First-principles data

We ran r²SCAN on AgAu₆Zn₄ (space group I4̄2m) and found that its permittivity at 633 nm (ε1) is -25 and its permittivity at 633 nm (ε2) is 15.

When ordered BeS₀.₅Se₀.₅ (space group P4̄m2) (under uniaxial strain of +0.8% in the [110] direction) is calculated with PBEsol on HSE06 bands + SOC, the electron mobility at 300 K (mean over directions) is 605.5 cm²/(V s), the electron mobility at 300 K (along the stress) is 556.9 cm²/(V s), the electron mobility at 300 K (across the stress, on average) is 629.8 cm²/(V s), the hole mobility at 300 K (mean over directions) is 223.6 cm²/(V s), the hole mobility at 300 K (along the stress) is 229.8 cm²/(V s) and the hole mobility at 300 K (across the stress, on average) is 220.5 cm²/(V s).

We ran GGA-PBEsol on Hf₃Zn₅ (space group Pmmm) and found that its density of states within about 0.2 eV of the Fermi level is 0.613 states/eV per atom.

When Br₈La₂NaRb (space group P2/m) is calculated with r²SCAN + SOC, the valence spin splitting is 0.00 meV, the valence spin splitting coefficient α is 0.00 eV Å, the conduction spin splitting is 0.00 meV and the conduction spin splitting coefficient α is 0.00 eV Å.

We ran HSE06+D3(BJ) on Nb₂Se (space group P4/nmm) (biaxially strained by +2% in the (001) plane) and found that its computed band gap is 0.0 eV.

We ran HSE on infinite-layer LaNiO₂ (remark: doubtful) and found that its lowest optical phonon at the zone centre (negative if imaginary) is -146.4 cm⁻¹.

We ran r²SCAN+U on Na4PuO5 (space group I4/m) and found that its volume is 13 Å³ per atom.

When Cl₂F₂In₂Zn (space group C2/m) is calculated with r²SCAN+rVV10 shifted to the HSE06 gap, the computed onset above band gap is 0.12 eV, the onset of direct absorption at 10 per μm is 2.89 eV, the direct absorption at 589 nm is 0.00 per μm and the efficiency of an ideal solar cell 0.5 μm thick by direct absorption is 15.6 %.

Experiment gives C2H5ClN4 (P21/c) a volume of 11.48 Å³/atom (293 K, diffraction). We ran r²SCAN+rVV10 on C2H5ClN4 (space group P21/c) and found that its volume is 11 Å³ per atom.

When Cs2U2SnTe6 (space group C2/m) is calculated with r²SCAN+rVV10, the electrons per atom (filled shells, Cs 5p) is 6.0, the band centre from the valence band top (filled shells, Cs 5p) is -9.12 eV, the electrons per atom (filled shells, U 6d) is 2.4, the electrons per atom (filled shells, U 5f) is 2.9, the band centre from the valence band top (filled shells, U 5f) is -0.75 eV and the electrons per atom (filled shells, Sn 5s) is 1.9.

We ran r²SCAN on MgAu2Zn (space group Fm-3m) and found that its interband ε2 (0.5 eV) is 47, its interband ε2 (0.75 eV) is 26, its interband ε2 (1 eV) is 20, its interband ε2 (1.25 eV) is 25, its interband ε2 (1.5 eV) is 15 and its interband ε2 (2 eV) is 22.

We ran r²SCAN on Br₆CsI (space group R3̄m) and found that its hole mass (harmonic mean over directions) is 1.567 m_e.

We ran r²SCAN on HfCo4Zn8 (space group I4/mmm) and found that its site moments (Hf) is 0.09 μB and its site moments (Co) is 1.53 μB.

When BaSrIn2P2 (space group P-3m1) is calculated with r²SCAN, the volume is 29 Å³ per atom.

We ran r²SCAN on OsReTi₂ (space group Fm3̄m) and found that its volume is 15 Å³ per atom.

When Ga₃Ir₂Li₃ (space group R3m) is calculated with r²SCAN, the volume is 14 Å³ per atom.